First-principles data

crystal & symmetry & case & method & remark & result & experimental value \\
\hline
CaZnOS & P6₃mc, hexagonal & - & DFT (r2SCAN) & - & rigidity modulus 38 GPa; modulus of elasticity 98 GPa & - \\
chalcopyrite CuGaS₂ & I-42d, tetragonal & - & DFT (PBEsol) & - & top Γ-point phonon frequency ν_max with the long-range dipole-dipole (LO-TO) correction 381 cm-1 & - \\
DyNi₄Si & Cmmm, orthorhombic & - & Meep, on r²SCAN & - & 365 nm extinction ratio as a wire-grid polarizer 20.5 dB; transmittance of the wire-grid polariser at a wavelength of 365 nm 64 % & - \\
Ba₃Mn₂O₆ & I4/mmm, tetragonal & at 300 K & r²SCAN+U & - & lattice thermal conductivity along the a axis within a single 100 nm grain 3.5 W m-1 K-1; intragrain lattice thermal conductivity along b for a grain size of 100 nm 3.5 W m-1 K-1; phonon thermal conductivity in the c direction inside one 100 nm grain 1.9 W m-1 K-1 & - \\
Li₂O & Fm-3m, cubic & sulfur substitutional on oxygen, in the growth that favours it most & r²SCAN with HSE06 band edges & - & formation energy E_f of the defect with charge +1 for a Fermi level at the top of the valence band 0.92 eV; formation energy E_f of the defect with charge 0 for a Fermi level at the top of the valence band 2.05 eV & - \\
MgBe₈P₆ & P2₁/m, monoclinic & - & DFT (r2SCAN) & - & incompressibility 91 GPa & - \\
La₄Ir₃ & R-3m, rhombohedral & - & DFT (r2SCAN) & - & per-atom electron population of the occupied La(5d) states 2.1; La 5d-band center vs. E_F (occupied states) -2.65 eV; per-atom electron population of the occupied La(4f) states 0.2; La 4f-band center vs. E_F (occupied states) -2.19 eV; per-atom electron population of the occupied Ir(5d) states 8.0; Ir 5d-band center vs. E_F (occupied states) -2.49 eV & - \\
In5Sb3S3 & Pmm2 & on the lattice of In5Sb3Se3 & DFT (r2SCAN) & - & lowest optical-branch frequency at the BZ center (negative for an imaginary mode) 29.63 cm-1 & - \\
CaAg₂Sn & P4/mmm, tetragonal & - & hybrid DFT (HSE06) & - & lowest optical-branch frequency at the BZ center (negative for an imaginary mode) 47.63 cm-1 & - \\
Al₂CO & R-3m, rhombohedral & - & DFT (r2SCAN) & - & mean on-site interatomic force constant (IFC) for Al 274 N/m; mean on-site interatomic force constant (IFC) for C 345 N/m; mean on-site interatomic force constant (IFC) for O 219 N/m & - \\
LuTe & P-6m2, hexagonal & on the lattice of HfTe & hybrid DFT (HSE06) & - & calculated energy gap 0.00 eV & - \\
HfPdSi & Pnma, orthorhombic & - & DFT (PBEsol) & - & cell parameter a 6.522 angstrom; lattice constant b 3.849 angstrom; length of lattice vector c 7.520 angstrom; density 11.01 g/cm^3; mean nearest-neighbour (NN) spacing 2.547 angstrom & a = 6.57, b = 3.874, c = 7.565 Å (diffraction, on the paper's own axes) \\
Sc3RhAl2 & P4/mmm & - & DFT (r2SCAN) & - & V_zz at the Rh nucleus -3.88 ×10²¹ V/m²; EFG asymmetry parameter η at the Rh site 0.00; V_zz at the Al nucleus -0.12 ×10²¹ V/m²; EFG asymmetry parameter η at the Al site 0.00; unsigned quadrupole coupling constant (QCC) of Al 0.436 MHz; highest nuclear quadrupole resonance frequency of aluminum 0.131 MHz & - \\
TiPt8 & I4/mmm & neutral Ti vacancy, Ti-rich & DFT (r2SCAN) & - & formation energy before geometry optimization 4.97 eV; net magnetic moment change Δμ 0.0 μ_B & - \\
TiTa2Nb3N6 & P3m1 & - & DFT (r2SCAN) & - & ρ(300 K) 52.9 μΩ-cm & - \\
trigonal CaMg₂As₂(10-11) covered by trigonal Ag₂F(10-10) & - & - & r²SCAN+rVV10 & this method failed a lab check: work of separation & W_sep 1.74 J/m2 & - \\
CsGaSe₃ & P2₁/c, monoclinic & - & r²SCAN+rVV10 & - & m_e* 1.00 m_e & - \\
PdCrF₆ & P-1, triclinic & - & r²SCAN+U & - & Néel temperature T_N 93 K; magnetic ordering temperature in the mean-field approximation 175 K; paramagnetic Curie–Weiss temperature -63 K; magnon energy bandwidth 94 meV; maximum spin wave speed c_max 15 km/s; spin-wave velocity along the slowest direction 4.4 km/s & - \\
La₃Al₅ & Cmcm, orthorhombic & - & DFT (r2SCAN) & - & ω_p 2.07 eV; RMS Fermi velocity 2.56 ×10⁵ m/s; resistivity–mean free path product (ρλ) 31.9 ×10⁻¹⁶ Ω m²; ħω_p,min 1.82 eV; maximum plasma frequency 2.23 eV; ρλ product along the best axis 27.2 ×10⁻¹⁶ Ω m² & - \\
SrCu₃O₄ & Cmmm, orthorhombic & at 600 K & DFT (r2SCAN) & - & size of cubic forces relative to harmonic forces in per cent for classical thermal motion 28; percentage contribution of four-phonon processes to the scattering of heat-carrying phonons 16; coherences' conductivity κ_C as a percentage of total lattice thermal conductivity 16 & - \\
Nb₄CN & C2/m, monoclinic & - & DFT (r2SCAN) & - & V_zz at the C nucleus 0.09 ×10²¹ V/m²; EFG asymmetry parameter η at the C site 0.82; V_zz at the N nucleus 0.27 ×10²¹ V/m²; EFG asymmetry parameter η at the N site 0.80; unsigned quadrupole coupling constant (QCC) of N 0.136 MHz; highest nuclear quadrupole resonance frequency of nitrogen 0.129 MHz & - \\
Sr₂RhCu₃Sb₄ & P-4m2, tetragonal & - & DFT (r2SCAN) & - & ω_p 3.70 eV; RMS Fermi velocity 5.70 ×10⁵ m/s; resistivity–mean free path product (ρλ) 22.7 ×10⁻¹⁶ Ω m²; ħω_p,min 2.20 eV; maximum plasma frequency 4.26 eV; ρλ product along the best axis 17.7 ×10⁻¹⁶ Ω m² & - \\
LaY3Ag4 & P4/mmm & - & DFT (r2SCAN) & - & ω_p 4.61 eV; RMS Fermi velocity 5.69 ×10⁵ m/s; resistivity–mean free path product (ρλ) 13.5 ×10⁻¹⁶ Ω m²; ħω_p,min 4.01 eV; maximum plasma frequency 4.88 eV; ρλ product along the best axis 11.9 ×10⁻¹⁶ Ω m² & - \\
SrAu₄Al₈Si & P4mm, tetragonal & - & DFT (r2SCAN) & metallic, and in good metals electrons carry most of the heat & Pugh's ductility index (B/G) 2.11; longitudinal sound velocity 4.89 km/s; sound velocity v_T (shear mode) 2.64 km/s; average sound speed v_avg 2.94 km/s; Debye temperature 329 K; minimum lattice contribution to the thermal conductivity 0.80 W m-1 K-1 & - \\
KZn₂AcF₈ & I-4, tetragonal & - & DFT (r2SCAN) & - & calculated minimum vertical gap between the valence and conduction bands 5.87 eV; calculated electronic band gap E_g with SOC included 5.87 eV & - \\
Y3Pd7As4 & C2/m & - & DFT (r2SCAN) & - & avg. Bader charge (Y) 1.79 e; avg. Bader charge (Pd) -0.41 e; avg. Bader charge (As) -0.62 e & - \\
Ba₃LaO₄ & C2/m, monoclinic & - & DFT (r2SCAN) & - & imaginary part of the interband dielectric function at 3 eV 0.26; imaginary part of the interband dielectric function at 5 eV 1.5 & - \\
Rb2DyYSe4 & P2/m & - & r²SCAN+rVV10 & - & enthalpy of formation -2.04 eV/atom & - \\
Fe₂AlGe & Pm-3m, cubic & - & DFT (r2SCAN) & - & mean Fe Bader volume 14.2 Å³; mean Al Bader volume 6.1 Å³; mean Ge Bader volume 13.5 Å³ & - \\
PtAu₁₅ & P-6m2, hexagonal & - & DFT (r2SCAN) & - & calculated electronic band gap E_g with SOC included 0.00 eV & - \\
RbBa2TaO5 & Immm & +0.8% biaxial strain in the (010) plane & r²SCAN+D3(BJ) & - & lowest optical-branch frequency at the BZ center (negative for an imaginary mode) 55.74 cm-1; one-third of the trace of the high-frequency dielectric tensor 3.864; isotropically averaged refractive index n(λ → ∞) 1.966 & - \\
GeAsSe & C2/m & - & r²SCAN+rVV10 & - & convex hull distance ΔE_hull 59 meV per atom; energy of cohesion 3.42 eV/atom; density 5.04 g/cm^3 & GeAsSe (Pnna): density 5.03 g/cm³ (X-ray density, X-ray diffraction) \\